Calculated properties

compound, space group, system, method, remark, result, measured
tetragonal lanthanum oxide fluoride, "P4/nmm, tetragonal", La_i defect, r2SCAN with HSE06 band edges, further charges may be stable, unpaired electrons (charge +3) 0.00; unpaired electrons (charge +2) 1; unpaired electrons (charge +1) 2, -
cadmium tin diphosphide chalcopyrite, -, "Te_Sn defect, 1 out of 8", DFT-HSE06, -, calculated widest gap near the Fermi level 0.449 eV; calculated gap between filled and empty levels 0.449 eV, undoped CdSnP2 (I-42d): band gap 1.17 eV
V5Mo, "P-3m1, trigonal", +2.4% (0001) biaxial strain, DFT-HSE06, -, calculated band gap 0.00 eV, -
GaAl2P3, "C222, orthorhombic", -, DFT-r2SCAN, -, volume 20.5 Å³/atom, -
MoRuRhIr, "Pmmm, orthorhombic", -, DFT-r2SCAN, -, plasma frequency 6.13 eV; rms Fermi velocity 6.08 ×10⁵ m/s; resistivity times mean free path 8.76 ×10⁻¹⁶ Ω m²; lowest plasma frequency 5.93 eV; highest plasma frequency 6.45 eV; resistivity times mean free path along best axis 8.12 ×10⁻¹⁶ Ω m², -
Bi2Si3O9, "P63/m, hexagonal", "V_O defect, 6h position, fractional coordinates 0.06, 0.81, 0.25", r2SCAN with HSE06 band edges, further charges may be stable, transition level above valence band (+2/0) 2.30 eV; transition level below conduction band (+2/0) 2.78 eV; transition level above valence band (0/-1) 4.65 eV; transition level below conduction band (0/-1) 0.44 eV, -
Mo0.25W0.75Se2/MoSeS van der Waals heterostructure, -, -, HSE06 with r2SCAN's spin-orbit shift, -, calculated lower sheet's gap 1.94 eV; calculated upper sheet's gap 1.74 eV, -
SrIr6In12, "R-3m, rhombohedral", -, DFT-r2SCAN, -, resistivity times mean free path along worst axis 26.5 ×10⁻¹⁶ Ω m², -
ordered Hf0.5Zr1.5BiP, "P3m1, trigonal", -, DFT-r2SCAN, -, volume 21.8 Å³/atom, -
Y3Mn2Ni7, R-3m, -, DFT-r2SCAN, -, formation energy -0.35 eV/atom, -
MgHfSe3, "Cmc21, orthorhombic", -, r2SCAN+rVV10, elastically unstable, elastic constant (C11) 104 GPa; elastic constant (C12) 13.7 GPa; elastic constant (C13) 31.3 GPa; elastic constant (C22) 39.7 GPa; elastic constant (C23) 10.0 GPa; elastic constant (C33) 83.9 GPa, -
Ti9Se2, "Pbam, orthorhombic", platinum dissolved at low concentration, DFT-r2SCAN, it replaces Ti, heat of solution at saturation 0.77 eV; change of volume -6.6 Å³ per solute atom, -
fcc elemental lead, -, -, revPBE, -, isotropic shear modulus 10.5 GPa; isotropic Young's modulus 28.7 GPa; isotropic Poisson's ratio 0.368; elastic constant C11 43.9 GPa; elastic constant C12 32.4 GPa; elastic constant C13 32.4 GPa, "shear modulus 5.4 GPa (approximate), Young's modulus 16 GPa (fcc, 298 K), Poisson's ratio 0.42 (approximate value), C11 49.53 GPa (single crystal, 300 K), C12 39 GPa (single crystal, 300 K)"
GdCuAl2, "Cmmm, orthorhombic", -, DFT-r2SCAN, -, plasma frequency 3.80 eV; rms Fermi velocity 4.89 ×10⁵ m/s; resistivity times mean free path 17.7 ×10⁻¹⁶ Ω m²; lowest plasma frequency 3.17 eV; highest plasma frequency 4.31 eV; resistivity times mean free path along best axis 13.6 ×10⁻¹⁶ Ω m², -
Mg2Cu2Ge, C2/c, -, DFT-r2SCAN, -, resistivity times mean free path along worst axis 25.3 ×10⁻¹⁶ Ω m², -
CuAlS0.5Se1.5, "I-42d, tetragonal", random mixed crystal, DFT-HSE06, -, calculated band gap 2.46 eV, -
Mn2VO9, P21, -, r2SCAN+U+rVV10, -, hole mass (along a) 1.8 m_e; hole mass (along b) 46 m_e, -
Sr2AlNbO6, Fm-3m, -, DFT-PBEsol, -, lowest optical phonon at the zone centre (negative if imaginary) -52.06 cm⁻¹, -
RbLi2ScCl6, R-3, -, r2SCAN+rVV10, -, energy above hull 23 meV/atom; cohesive energy 3.95 eV/atom; density 2.21 g/cm³, -
V2RuB2, "Cmmm, orthorhombic", -, DFT-r2SCAN, -, interband ε2 (3 eV) 26; interband ε2 (5 eV) 12, -
ZrGe2/diamond(110), -, -, r2SCAN with HSE06 band edges, this method failed its lab check, electron barrier 4.48 eV; hole barrier 0.82 eV, -
W10Si3B3, "Fmm2, orthorhombic", -, DFT-r2SCAN, -, plasma frequency 4.21 eV; rms Fermi velocity 4.21 ×10⁵ m/s; resistivity times mean free path 12.6 ×10⁻¹⁶ Ω m²; lowest plasma frequency 3.91 eV; highest plasma frequency 4.46 eV; resistivity times mean free path along best axis 10.9 ×10⁻¹⁶ Ω m², -
Au3Cu, "Pmmn, orthorhombic", -, DFT-PBEsol, -, density of states within about 0.2 eV of the Fermi level 0.312 states/eV per atom; shear modulus (Hill average) 25.03 GPa; Young's modulus (Hill average) 71.60 GPa; Poisson's ratio (Hill average) 0.430; longitudinal speed of sound in a polycrystal 3.444 km/s; transverse speed of sound in a polycrystal 1.204 km/s, -
Cs2HgZn2H6, "P-1, triclinic", -, DFT-r2SCAN, -, energy above hull 38 meV/atom; cohesive energy 1.90 eV/atom; density 4.13 g/cm³; formation energy with spin-orbit coupling -0.181 eV/atom, -
Ti2N2Se, "P-3m1, trigonal", lattice fixed to that of Ti2N2S, MACE-MPA-0 (machine-learned potential), -, elastic constant C44 85.82 GPa; Poisson's ratio (Hill average) 0.335; longitudinal speed of sound in a polycrystal 7.108 km/s; transverse speed of sound in a polycrystal 3.539 km/s; elastic Debye temperature 512.9 K, -
MgLaIrGe2, "I-4m2, tetragonal", "ε_[001] = +2.4%, uniaxial", DFT-HSE06, -, calculated band gap 0.00 eV, -
Sc8Ge3SeS4, "R-3m, rhombohedral", -, DFT-r2SCAN, -, colour CIELAB (L*) 70; colour CIELAB (a*) -2; colour CIELAB (b*) 5; colour CIELAB (C*) 6, -
"cubic SrTe(100)/rhombohedral Ba2NF(01-12) interface, fit 2", -, -, r2SCAN+rVV10, -, work of separation 0.278 J/m²; shortest distance across 3.72 Å; interface dipole 0.475 eV, -
GdTi2O5, "Pbam, orthorhombic", -, r2SCAN+U, -, largest spin moment within a sphere 6.88 μB; best other order less best altermagnet 0.0 meV per magnetic atom, -
Cu3Zn3Ga, Cmmm, -, DFT-r2SCAN, -, permittivity at 633 nm (ε1) -12; permittivity at 633 nm (ε2) 7.3, -
ScMgPt2Al2, "P-3m1, trigonal", -, DFT-r2SCAN, -, mean Bader basin volume (Sc) 10.8 Å³; mean Bader basin volume (Mg) 5.4 Å³; mean Bader basin volume (Pt) 33.4 Å³; mean Bader basin volume (Al) 8.3 Å³, -
CH4, C2/c, at 2 GPa, r2SCAN+D3(BJ), -, lowest optical phonon at the zone centre (negative if imaginary) 101.2 cm⁻¹, -